rhombohedral ordered InSe0.5S0.5 [R3m], free-standing 2D crystal, 4-layer slab by PET-MAD-S 1.6+D3(BJ) (machine-learned potential) → cleavage energy 0.33 J/m²
CuSnS2 [P4mm], sheet, 1 layer by rev-vdW-DF2 (remark: doubtful) → cleavage energy 0.53 J/m²
cubic BP (100) surface by r²SCAN (remark: may be polar) → surface energy 2.43 J/m²
LaNiO3 [R-3c], u: 8.9, double counting: following, kelvin: 600 by PBEsol+DMFT at 600 K with U = 8.9 eV and no U on the anions, paramagnetic → paramagnet's gap by DMFT 0.0 eV, paramagnet's largest lasting local moment along one axis by DMFT 1.2 μB, largest instantaneous local moment along one axis by DMFT 1.55 μB [experiment: LaNiO3 (R-3c): band gap = 0 eV (a metal, no gap)]
triclinic Cs2CoGaO4 [P1] by r²SCAN+rVV10 → calculated band gap 0.56 eV
CsBaH3 [P4/mbm] by r²SCAN+rVV10 → net magnetic moment 0.00 μB per atom
β-GaS [P63/mmc] by r²SCAN+rVV10 → calculated least direct gap 2.24 eV [experiment: smallest direct gap = 3.1 eV (hexagonal layered)]
Li2Au2In [P41212] by r²SCAN → calculated band gap 0.00 eV
GeSb2S4, free-standing 2D crystal, bilayer, 180° twist, S above subsurface S by rev-vdW-DF2 → density of states within about 0.2 eV of the Fermi level 0.127 states/eV per atom, binding energy of the two layers 0.318 J/m²
Ti2Nb3Re2Cu [R-3m] by r²SCAN → net magnetic moment 0.00 μB per atom
orthorhombic Mn3As [Cmcm] by r²SCAN → formation energy -0.28 eV per atom
NaTiON [Pbcm] by r²SCAN → formation energy -2.06 eV per atom
SnSe (dopant: Na, doping density: 10^17.7/cm³, growth: 360 °C at anion share 1) by HSE (33% exact exchange) defect energies in mass action → log10 of the holes per cm³ 18.35, log10 of the compensating charge per cm³ 12.15, log10 of the solubility per cm³ 19.07, supersaturation -0.254 eV
tetragonal ordered Ga0.75Al0.25As [P-4m2] by PET-OMAD-S (machine-learned potential) → shear modulus (Hill average) 36.84 GPa, Young's modulus (Hill average) 92.81 GPa, Poisson's ratio (Hill average) 0.260, Vickers hardness (empirical estimate) 5.563 GPa, longitudinal speed of sound in a polycrystal 4.821 km/s, transverse speed of sound in a polycrystal 2.746 km/s
SnS2, free-standing 2D crystal, bilayer, 0° twist, S atop S by PBE+D3(BJ) → binding energy of the two layers 0.187 J/m²
rhombohedral CsCON [R-3c] by r²SCAN → calculated band gap 4.76 eV